DFT-r2SCAN run on EuIr4B4 (P42/n) finished: resistivity times mean free path along worst axis = 49.5 ×10⁻¹⁶ Ω m²
DFT-r2SCAN run on Sr2NiSi3 (Pmm2) finished: nearest neighbours (Ni–Si) = 2.26 Å, nearest neighbours (Si–Si) = 2.40 Å, nearest neighbours (Sr–Si) = 3.27 Å
DFT-r2SCAN run on orthorhombic ZrCo6Zn5 (Cmmm) finished: nearest neighbours (Co–Zn) = 2.44 Å, nearest neighbours (Zr–Co) = 2.58 Å
mBEEF run on trigonal Pd2In3 (P-3m1), Be(Pd), 1 out of 18 (remark: doubtful: it includes the strain energy of another functional's geometry) finished: substitution energy = 1.95 eV
DFT-r2SCAN run on monoclinic Na2MgO2 (P21/c) finished: distance to the next valence band = 0.00 eV
DFT-r2SCAN run on monoclinic Ca2Au3Ga (Cm) finished: bulk modulus = 72 GPa
DFT-HSE06 run on TiMoAl (P63/mmc) finished: lowest optical phonon at the zone centre (negative if imaginary) = -37.33 cm⁻¹
DFT-HSE06 run on ZnSe, (Al(Zn)–H(i)) defect complex finished: net spin moment (charge +2) = 0 μB, net spin moment (charge 0) = 0 μB
r2SCAN with HSE06 band edges run on monoclinic Na2Ga2GeO6 (C2/m), Na(Ga) (remark: further charges may be stable) finished: zero phonon line (electron capture at charge -1) = 2.76 eV, relaxation energy (electron capture at charge -1) = 1.21 eV, mean phonon energy (electron capture at charge -1) = 58 meV, lower bound on the Huang Rhys factor (electron capture at charge -1) = 20.7, classical barrier to nonradiative capture (electron capture at charge -1) = 0.50 eV, emission peak if radiative (electron capture at charge -1) = 1.56 eV
r2SCAN with HSE06 band edges run on orthorhombic HoCuS2 (Pnma), P(S), Wyckoff position 4c at (0.46, 0.25, 0.75), growth conditions giving the defect its lowest formation energy finished: formation energy with Fermi level in mid gap = 1.02 eV
r2SCAN+rVV10 run on orthorhombic Sr3CaTe4 (Cmmm), at 600 kelvin finished: cubic forces at classical thermal displacements percent of harmonic = 28, four phonon percent of heat carrying phonons scattering = 20, tunnelling percent of conductivity = 7
DFT-HSE06 run on a-O-W (25 at.% W, balance O), S(O), averaged over sites (remark: this method missed its lab check; a learned potential made the glass) finished: vertical level above valence band (charge +1 to +2) = 0.36 eV, vertical level below conduction band (charge +1 to +2) = 3.41 eV, vertical level above valence band (charge +1 to 0) = 3.02 eV, vertical level below conduction band (charge +1 to 0) = 0.79 eV, vertical level above valence band (charge 0 to +1) = 0.33 eV, vertical level below conduction band (charge 0 to +1) = 3.44 eV
DFT-PBEsol run on monoclinic CoRhNi2Cu3 (P21/m) finished: density = 9.829 g/cm³, mean distance to the nearest neighbour = 2.481 Å, lattice constant a = 4.342 Å, lattice constant b = 2.537 Å, lattice constant c = 14.50 Å, β of the conventional cell = 96.23 °
DFT-r2SCAN run on orthorhombic YNbPt2Sn2 (Pmn21) finished: bulk modulus = 131 GPa
r2SCAN+D4 run on tetragonal Ca2LaAgF8 (I4/mmm) finished: volume = 14.5 Å³ per atom
r2SCAN+rVV10 shifted to the HSE06 gap run on monoclinic C5H4BrClCuN (P21/c) finished: refractive index at long wavelengths = 1.89, electronic permittivity = 3.57, refractive index at 589 nm = 1.96, birefringence at long wavelengths = 0.242, birefringence at 589 nm = 0.296, Abbe number = 14
RPA@PBEsol run on FeCo2Si (Fm-3m) (remark: doubtful: it includes the strain energy of another functional's geometry) finished: formation energy = -0.30 eV per atom [experiment: formation enthalpy = -154 kJ/mol, or -0.398 eV/atom (powder, 298 K, high-temperature direct synthesis calorimetry)]
r2SCAN+rVV10 run on amorphous aluminum boron oxynitride (B/(Al+B) = 0.44, N/(N+O) = 0.31) (remark: a learned potential made the glass) finished: density = 2.723 g/cm³, Young's modulus = 142.933 GPa, mean coordination of the cations = 3.812, mean bond length = 1.688 Å, formation energy = -2.312 eV/atom
DFT-r2SCAN run on Y1.25Ca0.75Ru2O7 (Fd-3m), random alloy finished: mean nearest neighbour distances (Y–O) = 2.40 Å, mean nearest neighbour distances (Ca–O) = 2.47 Å
MS1 run on rhombohedral In3Se (R-3m) finished: density of states within about 0.2 eV of the Fermi level = 0.377 states/eV per atom, mean Fermi velocity = 9.075 10⁵ m/s
r2SCAN+rVV10 run on monoclinic Eu11Cd6Sb12 (C2/m) finished: calculated band gap = 0.00 eV
DFT-r2SCAN run on monoclinic Rh2IrZn (Cm) finished: absorption of a small sphere in water (400 to 700 nm) = 10 μm²/μm³, absorption of a small sphere in water (700 to 1350 nm) = 2.3 μm²/μm³
DFT-r2SCAN run on BaScSe2F (P4/mmm) finished: electron density of states mass = 0.57 m_e, effective density of conduction states at 300 K = 1.1e+19 per cm³, distance to the next conduction band = 0.70 eV, hole mass = 0.47 m_e, hole density of states mass = 0.56 m_e, effective density of valence states at 300 K = 1.1e+19 per cm³
r2SCAN+rVV10 run on orthorhombic CrGeOS (Amm2) finished: formation energy = -0.87 eV per atom